{"formula": "Sc2TeSe2", "sg": "Immm", "xc": "HSE06+D3", "magnetization M [μB/atom]": 0.00}
{"formula": "NbAs(001)/tetragonal ZrO2(001)", "xc": "r²SCAN+rVV10", "shortest film–substrate distance [Å]": 2.06}
{"formula": "Si(SO4)2", "sg": "C2/m", "xc": "r²SCAN+rVV10", "electron effective mass for density of states calculations [mₑ]": 0.70, "300 K effective density of conduction-band states NC [cm^-3]": 1.5e+19, "energy offset of the second conduction band from the first [eV]": 2.42, "hole mass [mₑ]": 3.7, "hole density-of-states effective mass [mₑ]": 4.4, "Nv at 300 K [cm^-3]": 2.3e+20}
{"formula": "La4GeBiS2", "sg": "P2/m", "xc": "r²SCAN+rVV10", "C11 [GPa]": 108, "C12 [GPa]": 36.9, "C13 [GPa]": 47.0, "C22 [GPa]": 117, "C23 [GPa]": 51.9, "C33 [GPa]": 105}
{"formula": "ScPSe2S2", "sg": "P-1", "xc": "r²SCAN+rVV10", "in-plane conduction-band effective mass [mₑ]": 0.82, "electron effective mass for density of states calculations [mₑ]": 1.7, "300 K effective density of conduction-band states NC [cm^-3]": 5.6e+19, "energy offset of the second conduction band from the first [eV]": 0.53, "hole mass [mₑ]": 1.3, "mh* (∥ layers) [mₑ]": 1.1}
{"formula": "Y3Mg2In4", "sg": "C2/m", "xc": "r²SCAN", "interband part of Im ε(ω) at a photon energy of 0.5 eV": 56, "interband part of Im ε(ω) at a photon energy of 0.75 eV": 32, "interband part of Im ε(ω) at a photon energy of 1 eV": 21, "interband part of Im ε(ω) at a photon energy of 1.25 eV": 22, "interband part of Im ε(ω) at a photon energy of 1.5 eV": 20, "interband part of Im ε(ω) at a photon energy of 2 eV": 19}
{"formula": "YHOSe", "sg": "P21/m", "case": "-3% biaxial strain in the (001) plane", "xc": "HSE", "lowest Γ-point phonon frequency excluding acoustic modes (imaginary reported as negative) [1/cm]": 93.00}
{"formula": "melilite-type Sr2MgSi2O7", "experimental value": "a = 8.011, c = 5.164 Å (293 K, diffraction)", "xc": "GGA-PBE", "c [Å]": 5.218}
{"formula": "Pd8Zn2Al", "sg": "C2/m", "xc": "r²SCAN", "real relative permittivity (n² − k²) at 633 nm": -8.4, "imaginary dielectric function ε2(633 nm)": 21}
{"formula": "LaFeSi3", "sg": "I4mm", "case": "-4.5% uniaxial strain along [110]", "xc": "MACE-MPA-0 (machine-learned potential)", "average volume per atom [A^3/atom]": 16.7}
{"formula": "Ga(IO3)3", "sg": "P63", "case": "free carriers (electrons)", "xc": "HSE06 with spin–orbit coupling", "absolute Seebeck coefficient S(T = 600 K) at doping level N = 1e+18 cm⁻³ [μV K⁻¹]": -676, "absolute Seebeck coefficient S(T = 600 K) at doping level N = 1e+19 cm⁻³ [μV K⁻¹]": -478, "absolute Seebeck coefficient S(T = 600 K) at doping level N = 1e+20 cm⁻³ [μV K⁻¹]": -282, "absolute Seebeck coefficient S(T = 600 K) at doping level N = 1e+21 cm⁻³ [μV K⁻¹]": -96}
{"formula": "Ho3SnTe2", "sg": "Immm", "xc": "r²SCAN, from the optical spectrum", "Drude plasma frequency [eV]": 3.90}
{"formula": "PdCrO2 delafossite", "xc": "optB88-vdW, Reuss's bound, as under hydrostatic pressure", "K0 [GPa]": 160}
{"formula": "C5H13ClN2O2", "sg": "P21", "xc": "r²SCAN+rVV10", "electron effective mass for density of states calculations [mₑ]": 7.3, "300 K effective density of conduction-band states NC [cm^-3]": 5e+20, "energy offset of the second conduction band from the first [eV]": 0.07, "hole mass [mₑ]": 17, "hole density-of-states effective mass [mₑ]": 14, "Nv at 300 K [cm^-3]": 1.4e+21}
{"formula": "HfVInC", "sg": "P-3m1", "case": "on the lattice of TiVInC", "xc": "r²SCAN", "room-temperature resistivity [uOhm cm]": 55.1}
{"formula": "ErCl3", "sg": "C2/m", "xc": "r²SCAN and r²SCAN+rVV10", "maximum polar LO phonon wavenumber [1/cm]": 281}
{"formula": "ZnP2N4", "sg": "R-3", "xc": "r²SCAN", "C11 [GPa]": 372, "C12 [GPa]": 177, "C13 [GPa]": 113, "C33 [GPa]": 487, "C44 [GPa]": 92.7, "C14 [GPa]": 3.2}
{"formula": "La2SeSF2", "sg": "P4mm", "xc": "r²SCAN", "C11 [GPa]": 152, "C12 [GPa]": 64.6, "C13 [GPa]": 70.9, "C33 [GPa]": 122, "C44 [GPa]": 45.3, "C66 [GPa]": 54.9}
{"formula": "WZrTa2Ge2", "sg": "I4mm", "xc": "r²SCAN", "mean density of states in a window of roughly ±0.2 eV centred on EF [states/eV per atom]": 0.521}
{"formula": "Ca3Al", "sg": "Pnma", "experimental value": "Ca3Al (amorphous): density = 1.8 g/cm³", "xc": "r²SCAN", "E_coh per atom [eV/atom]": 2.60, "ρ [g/cc]": 1.75}
{"formula": "K3TaI2Cl6", "sg": "C2/m", "xc": "r²SCAN+rVV10", "E above hull [meV/atom]": 60, "E_coh per atom [eV/atom]": 3.57, "ρ [g/cc]": 3.11, "formation enthalpy with spin-orbit coupling [eV/atom]": -1.742}
{"formula": "Cu2ZnTiS4", "sg": "I-42m", "case": "at a temperature of 300 K", "xc": "r²SCAN", "lattice contribution to the thermal conductivity parallel to a [W/m-K]": 6.6, "lattice contribution to the b-axis thermal conductivity [W/m-K]": 6.6, "κL along c [W/m-K]": 5.5}
{"formula": "Fe4Ir", "sg": "I4/m", "case": "+3% uniaxial strain along [110], other dimensions held", "xc": "GGA-PBEsol", "lowest Γ-point phonon frequency excluding acoustic modes (imaginary reported as negative) [1/cm]": 158.1}
{"formula": "HgSnS", "sg": "P21/m", "case": "(100)-oriented surface, Hg termination above Hg and, on the other side, Sn termination above 2 S", "xc": "r²SCAN+rVV10", "averaged surface energy E_surf [J/m²]": 0.27, "mean direction-averaged surface stress (tensile positive) [N/m]": 0.2}